HSE06 hybrid DFT predicts that C7H5ON (space group P-1) has a theoretical least direct gap of 4.13 eV and a theoretical band gap with spin-orbit coupling of 4.06 eV.

HSE06 hybrid DFT predicts that MnSnF6 (space group R-3) has a theoretical least direct gap of 3.97 eV and a theoretical band gap with spin-orbit coupling of 3.97 eV.

HSE06 hybrid DFT predicts that SnSbO4 (space group Cmmm) has a theoretical least direct gap of 2.10 eV, a theoretical band gap with spin-orbit coupling of 1.21 eV and a theoretical least direct gap with spin-orbit coupling of 2.10 eV.

HSE06 hybrid DFT predicts that Na2LiUO4 (space group I4/mmm) has a theoretical least direct gap of 3.66 eV.

HSE06 hybrid DFT gives Ac3NpO6Cl3 (space group P63/m) a theoretical least direct gap of 3.31 eV.

HSE06 hybrid DFT predicts that LaAlO3 (space group Imma) has a theoretical least direct gap of 5.20 eV and a theoretical band gap with spin-orbit coupling of 5.13 eV. In the lab, LaAlO3 (R-3c) shows a band gap of 5.6 eV (single crystal, optical measurement). In the lab, LaAlO3 (perovskite, R-3c) shows a band gap of 5.6 eV.

HSE06 hybrid DFT predicts that KBC9N3F5 (space group P21/c) has a theoretical least direct gap of 5.34 eV and a theoretical band gap with spin-orbit coupling of 5.34 eV.

GW (G0W0@r2SCAN) gives rock-salt SrS (space group Fm-3m) a theoretical least direct gap of 4.91 eV, a quasiparticle weight at valence top of 0.78, a quasiparticle weight at conduction bottom of 0.83, a theoretical band gap with spin-orbit coupling of 4.35 eV and a theoretical least direct gap with spin-orbit coupling of 4.87 eV. As measured, SrS (Fm-3m) has a smallest direct gap of 4.83 eV (NaCl structure, 2 K, at X) and a band gap of 4.1 eV.

HSE06 hybrid DFT predicts that Mo2O5 (space group P-1) has a theoretical least direct gap of 1.51 eV and a density of 4.02 g/cm³.

HSE06 hybrid DFT gives AgCdAlTe3 (space group Cm) a theoretical least direct gap of 1.33 eV.

HSE06 hybrid DFT gives MnO2 (space group R-3m) a theoretical least direct gap of 3.64 eV. Measurements on MnO2 (β, P42/mnm) find a band gap of 0.26 eV.

HSE06 hybrid DFT gives Cu4OF5 (space group Pmn21) a theoretical least direct gap of 0.41 eV.

HSE06 hybrid DFT gives Cs2NaYI6 (space group Fm-3m) a theoretical least direct gap of 4.14 eV, a theoretical band gap with spin-orbit coupling of 3.90 eV and a theoretical least direct gap with spin-orbit coupling of 3.90 eV. Experimentally, Cs2NaYI6 (P21/c) has an optical gap of 3.65 eV (powder, diffuse reflectance).

r2SCANh predicts that MnIn2F6 (space group P-1) has a theoretical least direct gap of 3.42 eV, a density of 5.34 g/cm³ and an energy above competing phases of 7 meV/atom.

HSE06 hybrid DFT gives Mn2ZrTe4 (space group C2/m) a theoretical least direct gap of 0.10 eV.

HSE06 hybrid DFT predicts that C14H20N2S2 (space group P21/c) has a theoretical least direct gap of 3.27 eV and a theoretical band gap with spin-orbit coupling of 3.27 eV.

GW (G0W0@r2SCAN) gives cubic RbPbCl3 a theoretical least direct gap of 3.85 eV, a quasiparticle weight at valence top of 0.80, a quasiparticle weight at conduction bottom of 0.82, a theoretical band gap with spin-orbit coupling of 2.55 eV and a theoretical least direct gap with spin-orbit coupling of 2.55 eV.

HSE06 hybrid DFT predicts that NaAc2WO6 (space group R-3) has a theoretical least direct gap of 1.82 eV.

HSE06+D3 gives GaGeSe (space group R-3m) a theoretical least direct gap of 1.00 eV, a theoretical band gap with spin-orbit coupling of 0.96 eV, a density of 5.25 g/cm³ and an energy above competing phases of 11 meV/atom.

r2SCAN meta-GGA predicts that Hf2CoIrSb2 (space group Pm) has a theoretical least direct gap of 1.22 eV and a theoretical band gap with spin-orbit coupling of 0.96 eV.

GW (G0W0@r2SCAN) predicts that Sb2TeS2 (space group R3m) has a theoretical least direct gap of 1.03 eV, a quasiparticle weight at valence top of 0.75, a quasiparticle weight at conduction bottom of 0.77, a theoretical band gap with spin-orbit coupling of 0.66 eV and a theoretical least direct gap with spin-orbit coupling of 0.71 eV.

HSE06 hybrid DFT gives wurtzite BP (space group P63mc) a theoretical least direct gap of 3.62 eV. When BP (F-43m) is measured, the smallest direct gap is 4.25 eV (film, photo- and electroreflectance).

HSE06 hybrid DFT gives AgPd(SO4)2 (space group C2/m) a theoretical least direct gap of 1.31 eV.

r2SCAN+rVV10 gives RbNaCaCl4 (space group Imma) a theoretical least direct gap of 5.42 eV.